How well do first-principles methods describe Cu2O (Pn-3m)?

Lattice thermal conductivity at 300 K
- calculated, Boltzmann equation in the hybrid HSE06, by the Boltzmann equation in HSE06: 8.02 W/(m K)
- calculated, Boltzmann equation in r2SCAN+rVV10: 3.48 W/(m K)
- calculated, Boltzmann equation in r2SCAN: 3.86 W/(m K)
- calculated, Boltzmann equation in PET-MAD, on a structure that the potential relaxed and DFT didn't, by the Boltzmann equation in a learned potential: 4.26 W/(m K)
- calculated, r2SCAN meta-GGA: 3.8 W/(m K)
- calculated, PET-MAD-S 1.6 (machine-learned potential): 4.4 W/(m K)
- experiment: 0.0558 W/(cm K), or 5.58 W/(m K) (thermal conductivity, 299.6 K, 99.96% pure, large single crystal)

C44
- calculated, WC: -8.14 GPa
- calculated, rigid-ion Morse (force field): 19.63 GPa
- calculated, PBEsol+D3(BJ): -0.95 GPa
- calculated, PET-OMAD-S+D3(BJ) (machine-learned potential): 7.49 GPa
- calculated, SevenNet-0+D3(BJ) (machine-learned potential): -12.72 GPa
- calculated, GGA-PBE: 6.51 GPa
- calculated, RPBE+D3: 6.5 GPa
- calculated, DFT-LDA: 2.33 GPa
- calculated, CHGNet 0.3.0 (machine-learned potential): 0.68 GPa
- calculated, PBE+U: 4.85 GPa
- calculated, AM05: -6.93 GPa
- calculated, r2SCAN+rVV10: 2.54 GPa
- calculated, GGA-PBEsol: 4.64 GPa
- calculated, r2SCAN meta-GGA: 6.49 GPa
- experiment: 13.6 GPa (cuprite, 293 K)

Electron mass
- calculated, GGA-PBEsol: 0.949 m_e
- calculated, GGA-PBE: 0.926 m_e
- calculated, PBEsol+D3: 0.905 m_e
- calculated, PBE+U: 0.66 m_e
- calculated, r2SCAN meta-GGA: 0.92 m_e
- calculated, WC: 0.86 m_e
- calculated, SCAN: 0.93 m_e
- calculated, LDA (VWN): 0.946 m_e
- calculated, TPSS: 0.93 m_e
- calculated, DFT-LDA: 0.947 m_e
- calculated, PBEsol+D3(BJ): 0.909 m_e
- calculated, MS2: 0.971 m_e
- calculated, rev-vdW-DF2: 0.944 m_e
- calculated, HSE06 hybrid DFT: 0.839 m_e
- experiment: 0.99 m_e (cuprite, polaron mass, before polaron correction)

Heat capacity at 300 K
- calculated, r2SCAN meta-GGA: 61.8 J/(K mol Cu2O)
- experiment: 63.6 J/(mol K) (heat capacity, 298.15 K, evaluated compilation)
- experiment: 63.64 J/(mol K) (heat capacity)
- experiment: 62.5 J/(mol K) (heat capacity, 298 K)

Volume
- calculated, DFT-LDA: 12.19 Å³/atom
- calculated, PBE+D4: 12.91 Å³/atom
- calculated, vdW-DF: 14.14 Å³/atom
- calculated, PBEsol+U: 12.39 Å³/atom
- calculated, r2SCAN+D3(BJ): 12.69 Å³/atom
- calculated, revPBE+D3: 13.29 Å³/atom
- calculated, PBEsol+SOC: 12.55 Å³/atom
- calculated, vdW-DF2: 14.47 Å³/atom
- calculated, r2SCAN meta-GGA: 12.78 Å³/atom
- calculated, GGA-PBE: 13.33 Å³/atom
- calculated, PBE+D3: 12.9 Å³/atom
- calculated, optB88-vdW: 13.26 Å³/atom
- calculated, optB88-vdW+U: 13.02 Å³/atom
- calculated, LAK: 13.62 Å³/atom
- experiment: 12.97 Å³/atom (diffraction)

C12
- calculated, DFT-LDA: 141.5 GPa
- calculated, PBEsol+SOC: 125.5 GPa
- calculated, GGA-PBE: 104.8 GPa
- calculated, r2SCAN meta-GGA: 121.3 GPa
- calculated, RPBE+D3: 97.11 GPa
- calculated, LDA+U: 124.7 GPa
- calculated, GGA-PBEsol: 125.1 GPa
- calculated, SevenNet-l3i5 (machine-learned potential): 101.6 GPa
- calculated, PET-MAD-S 1.6 (machine-learned potential): 119 GPa
- calculated, PBE+U: 94.52 GPa
- calculated, PBEsol+D3: 130.4 GPa
- calculated, SevenNet-0+D3(BJ) (machine-learned potential): 119.8 GPa
- calculated, WC: 123 GPa
- calculated, vdW-DF: 83.11 GPa
- experiment: 100.3 GPa (pulse-echo)